Simulation summary

PBEsol gives zinc-blende CdTe (space group F-43m) (at 4 GPa) an effective mass of electrons of 0.07 m_e. In experiments on CdTe (F-43m) at ambient pressure, the electron mass is 0.096 m_e.
r²SCAN gives Ba(OH)Cl·2H2O (space group P4/nmm) a mass density of 3.18 g/cm3, an energy above the convex hull of competing phases of -15 meV/atom and a crystal binding energy relative to isolated atoms of 3.94 eV/atom.
r²SCAN gives Li15Sn2Si (space group P6/mmm) a shear modulus of elasticity of 23 GPa and a modulus of elasticity in tension of 54 GPa.
r2SCAN+rVV10 gives UO2Br2 (space group Cmmm) a cell volume per atom of 24.9 Å³ per atom.
optB86b-vdW predicts that NaNCSe (space group R3m) has a cell volume per atom of 21.3 Å³ per atom.
LDA predicts that FeSi-type CoSi has a cell volume per atom of 10.4 Å³ per atom.
PBE predicts that Li3Sb (space group Fm-3m) (+1.6% uniaxial deformation along [110], cell otherwise fixed) has a theoretical Eg (direct) of 2.299 eV. Experimentally, Li3Sb (Fm-3m) has a smallest direct gap of 3.1 eV (film, optical).
r2SCAN, for the best-conducting or the mean polarisation predicts that LuZr2Be3B3 (space group P-6m2) has a lowest plasmon energy ħω_p (highest-conductivity or averaged polarization) of 18.73 eV.
PBEsol predicts that δ-Pd2Al3 has a c-axis resistivity–mean free path product of 18.64 10⁻¹⁶ Ω m².
r2SCAN+rVV10 predicts that YRh3B2 (space group P6/mmm) has a mass density of 8.94 g/cm3, an energy above the convex hull of competing phases of -4 meV/atom, a crystal binding energy relative to isolated atoms of 6.51 eV/atom and a DOS(EF) of 0.36 per eV per atom.
HSE06, with the vacuum from r2SCAN+rVV10 gives the (110) surface of CuAlSiTe4 (space group I-4) a surface HSE06 ionization potential of 5.80 eV and a surface HSE06 electron affinity of 4.20 eV.
r²SCAN predicts that CeAlSi (space group I4_1md) (remark: the magnetic order is undecided) has a net magnetic moment μ of 0.34 Bohr magnetons per atom.
optB88-vdW predicts that half-Heusler TiPdGe has an elastic stiffness c44 of 66.46 GPa, a ν (Hill average) of 0.341, a longitudinal sound velocity vl (polycrystalline) of 5.231 km s⁻¹, a transverse wave speed cT in a polycrystalline solid of 2.570 km s⁻¹ and a θD from the mean sound velocity of 329.0 K.
HSE06 gives SrICl (space group Pnma) a theoretical minimum direct band gap of 4.79 eV and a theoretical band gap including spin-orbit coupling of 4.57 eV.
CHGNet 0.3.0 (machine-learned potential) predicts that Pb2BiTaO6 (space group P4/mmm) (external pressure of 12 GPa) has a cell volume per atom of 14.4 Å³ per atom.
PBE predicts that Ni2Ga3 (space group P-3m1) has a mass density of 7.66 g/cm3, an energy above the convex hull of competing phases of -31 meV/atom, a crystal binding energy relative to isolated atoms of 3.88 eV/atom and a DOS(EF) of 0.29 per eV per atom.